formula, symmetry, system, expt., method, calculated smallest direct gap [eV]
cubic GaAs, -, -, band gap = 1.42 eV (300 K), GW (G0W0@PBE), 1.351
ordered Ge0.5Si0.5C, No. 115, -, -, GW (G0W0@PBE), 2.583
AlBNAs, No. 160, -, -, HSE, 1.503
orthorhombic GeS, No. 62, -, "smallest direct gap = 1.6 eV (single crystal, room-temperature absorption)", rev-vdW-DF2, 1.143
ordered Ga0.5In0.5P, No. 156, -, "Ga0.5In0.5P (alloy, F-43m): band gap = 1.9 eV (298 K, direct, random alloy (disordered Ga/In))", LDA, 0.543
vacancy-ordered double perovskite Cs2SnCl6, -, -, band gap = 3.9 eV (vacancy-ordered double perovskite), HSE06@PBE, 4.037
CaSnF6, Fm-3m, -, -, HSE06@PBE, 8.045
Al3NP2, No. 156, -, -, SCAN, 0.479
Ge2SiN4, No. 160, -, -, revPBE, 2.021
Si2Ge2H, -, "freestanding sheet, outermost H replaced by Cl", -, GGA-PBE, 0.523
Cu2S, No. 224, -, "Cu2S (γ (chalcocite), P21/c): smallest direct gap = 1.7 eV (film, 300 K, transmission and reflection)", GGA-PBEsol, 1.374
As, No. 64, "freestanding sheet, 5-layer stack", bulk As (Cmce): band gap = 0.29 eV (quoted from a scanning tunnelling study), optB88-vdW, 0.249